Within r²SCAN+SOC, mobile electrons in CuIn4SbS8 (R3m) (remark: The undoped crystal's own electrons and holes change the coefficient by 10 μV/K or more up to 10¹⁹ per cm³ at 300 K, up to 10¹⁹ at 600 K and up to 10²⁰ at 900 K, and the second set's often at heavier doping and lower temperature too. Those values hang on the gap, and on giving electrons and holes the same relaxation time. r2SCAN usually makes a gap too narrow. HSE06 gives these bands a gap of 0.36 eV) is found to have a thermoelectric power (TEP) at 600 K with doping of 1e+18 per cubic centimetre of -42 μV/K, a thermoelectric power (TEP) at 600 K with doping of 1e+19 per cubic centimetre of -54 μV/K and a thermoelectric power (TEP) at 600 K with doping of 1e+20 per cubic centimetre of -62 μV/K. Within r²SCAN+rVV10, C11H16N2O4S (P2_1) is found to have an average Bader volume of C of 8.0 Å^3, an average Bader volume of H of 5.8 Å^3, an average Bader volume of O of 17.4 Å^3, an average Bader volume of N of 14.9 Å^3 and an average Bader volume of S of 27.4 Å^3. Within DFT (r2SCAN), SrZn5 (P6/mmm) is found to have a ρλ figure of merit along the worst transport axis of 14.5 ×10⁻¹⁶ Ω m². SrNi2(PO4)2 (P-1) (for T = 600 K) was studied in r²SCAN+U, where its phonon frequency below which 50% of the heat is carried equals 60 cm-1 and its phonon frequency below which 90% of the heat is carried equals 233 cm-1. the Ba2NdMoO6(1-11) surface (P-1) (outermost layer O, subsurface O and O) was studied in r²SCAN+U (remark: 4f moments left out), where its local magnetic moment of the topmost Mo atoms equals 0.43 Bohr magnetons. PbV2O6 (C2/m) was studied in r²SCAN+rVV10, where its shear modulus G equals 33.0 GPa, its Young's modulus equals 80.8 GPa, its ν equals 0.22, its volumetric mass density equals 5.45 g/cc, its bulk modulus equals 35.9 GPa and its elastic anisotropy (universal index) equals 3.4. Measurements on PbV2O6 (Pnma) find a density of 5.88 g/cm³. Measurements on PbV2O6 (Pnma) find a bulk modulus of 86.1 GPa (synchrotron powder X-ray diffraction under pressure in neon). La3Mg2Pd4 (C2/m) was studied in DFT (r2SCAN), where its ρλ figure of merit along the worst transport axis equals 27.9 ×10⁻¹⁶ Ω m². CaY2ScSe4 (P2/m) was studied in DFT (r2SCAN), where its Ca 3d projected DOS at the Fermi level (states/eV per Ca atom) equals 0.26, its Y 4d projected DOS at the Fermi level (states/eV per Y atom) equals 0.87, its Sc 3d projected DOS at the Fermi level (states/eV per Sc atom) equals 1.35 and its Se 4p projected DOS at the Fermi level (states/eV per Se atom) equals 0.066. La8AuGa2 (C2/m) was studied in DFT (r2SCAN), where its computed fundamental gap including spin–orbit effects equals 0.00 eV. Within r²SCAN0, Ba24Sr7PbO32 (R3m) is found to have a volumetric mass density of 5.94 g/cc and an energy relative to competing phases of 37 meV per atom. Within DFT (r2SCAN), NdSm3Cu2O8 (P4mm) (remark: 4f levels left out) is found to have an energy above the ground-state hull of 1 meV per atom, a volumetric mass density of 7.63 g/cc and a net moment of the non-4f electrons of 0.00 μB per formula unit. Within r²SCAN+U, K2Cu3Ge5O14 (P-1) is found to have an E_form of -1.69 eV atom⁻¹. Within hybrid DFT (HSE06), Cu2CdGeTe2S2 (C2) is found to have a computed minimum vertical gap between the valence and conduction bands of 1.05 eV, a computed fundamental gap including spin–orbit effects of 0.96 eV and a computed lowest direct energy gap with spin–orbit effects of 0.96 eV. Within DFT-PBEsol, the YWN3(001) surface (C2/c) (5.8 Å slab) is found to have a valence band maximum below the vacuum level of 5.31 eV. Within hybrid DFT (HSE06), beta-Ga2Se3 (Cc) is found to have a computed minimum vertical gap between the valence and conduction bands of 1.94 eV and a computed fundamental gap including spin–orbit effects of 1.88 eV. In experiments on it, the band gap is 1.98 eV (β, 300 K, electrical) and the band gap is 2.04 eV (β, 77 K, indirect, electroabsorption). Within DFT (r2SCAN), LaCoSi (P4/nmm) is found to have a bulk modulus of 50 GPa. Within DFT (LDA), the MgCdSSe(010) surface (Pm) (10.4 Å slab) is found to have a computed E_g^dir of 1.923 eV. Sc3Se2S2 (C2/m) was studied in DFT (r2SCAN) (remark: without LO-TO splitting), where its top zone-centre optical mode equals 316 cm-1. Cm ScAl3N4(010) [wurtzite (11-20)] on P63mc AlN(11-20) was studied in r²SCAN+rVV10, where its separation work equals 4.95 J/m2, its shortest interfacial contact distance equals 1.84 Å and its interfacial dipole energy equals -0.846 eV. YCu2Si (Cmcm) was studied in DFT (r2SCAN) (remark: metallic, and in good metals electrons carry most of the heat), where its bulk modulus divided by modulus of rigidity equals 2.50, its longitudinal sound velocity v_L equals 5.12 km/s, its transverse sound velocity equals 2.62 km/s, its average elastic wave velocity v_m equals 2.93 km/s, its Debye temperature T_D equals 345 K and its theoretical minimum κ_L equals 0.90 W/m-K. Within DFT (r2SCAN), LiTaFeGe (F-43m) is found to have an average Bader volume of Li of 2.7 Å^3, an average Bader volume of Ta of 15.6 Å^3, an average Bader volume of Fe of 14.2 Å^3 and an average Bader volume of Ge of 17.7 Å^3. Within r²SCAN+DMFT at 600 K with U = 8.8 eV, paramagnetic, CaVTeO6 (P-31c) (u: 8.8, double counting: following, bands: r2scan, kelvin: 600) is found to have a maximum persistent local magnetic moment along one axis in the paramagnetic state (DMFT) of 0.97 Bohr magnetons and a maximum DMFT instantaneous local moment √⟨m_z²⟩ of 1.49 Bohr magnetons. the HfS2(0001)/Na4OI2(001) interface was studied in r²SCAN+rVV10 with HSE06 band edges, where its ΔE_v (HfS2 relative to Na4OI2) equals -0.923 eV and its ΔE_c (HfS2 relative to Na4OI2) equals -2.80 eV. Within DFT (r2SCAN), Ba4GeP (I4_1/amd) is found to have a shortest Ba–P bond length of 3.38 Å and a shortest Ba–Ge bond length of 3.42 Å. Within DFT-PBEsol, InVO4 (indium orthovanadate) (I4_1/a) is found to have a lowest zone-center optical phonon frequency (negative if imaginary) of 126.9 cm-1. Within DFT (r2SCAN), Ca4Pd5PtP6 (Immm) is found to have a computed VBM–CBM gap of 0.00 eV. Cs3PrY2Se6 (C2/m) was studied in r²SCAN+rVV10, where its hole effective mass along a equals 0.59 mₑ, its effective mass of holes in the b direction equals 0.59 mₑ and its hole effective mass m_h* normal to the (001) plane equals 3.9 mₑ. Within r²SCAN+rVV10, harmonic, SnMo2O8 (C2/m) is found to have a r2SCAN frequency of the lowest optical mode at Γ (negative values denote imaginary frequencies) of 70 cm-1, a r2SCAN maximum zone-center phonon frequency without the nonanalytic correction of 988 cm-1, a lowest phonon frequency at cell-doubling wave vectors from r2SCAN (negative values denote imaginary modes) of 52 cm-1, a largest imaginary phonon frequency (r2SCAN, given as negative, 0 if none) of 0 cm-1, a maximum phonon frequency (r2SCAN) of 1011 cm-1 and an avg. phonon freq. (DFT, r2SCAN) of 400 cm-1. Tb2Co2I (P63/mmc) was studied in DFT (r2SCAN), where its Bader partial charge averaged over Tb sites equals 1.47 e, its Bader partial charge averaged over Co sites equals -1.04 e and its Bader partial charge averaged over I sites equals -0.86 e. Within HSE06+SOC, free holes in CsICl2 (cesium dichloroiodate) (R-3m) is found to have a thermoelectric power (TEP) at room temperature with doping of 1e+18 per cubic centimetre of 675 μV/K, a thermoelectric power (TEP) at room temperature with doping of 1e+19 per cubic centimetre of 478 μV/K, a thermoelectric power (TEP) at room temperature with doping of 1e+20 per cubic centimetre of 288 μV/K and a thermoelectric power (TEP) at room temperature with doping of 1e+21 per cubic centimetre of 122 μV/K. Within r²SCAN+rVV10, C16H6O8Zn2 (C2/c) is found to have a DOS effective mass m_d* of the conduction band of 10 mₑ, an effective density of states at the conduction band edge at room temperature of 8.3e+20 cm⁻³, an energy offset of the second conduction band from the first of 0.00 eV, a hole effective mass m_h* of 11 mₑ, a hole DOS mass m_dh of 6.9 mₑ and a hole effective density of states (Nv) at room temperature of 4.5e+20 cm⁻³. Immm RbO(001) on Fd-3m Ge(110) was studied in r²SCAN+rVV10 with HSE06 band edges, where its ΔE_v (RbO relative to Ge) equals -0.993 eV and its ΔE_c (RbO relative to Ge) equals 1.83 eV.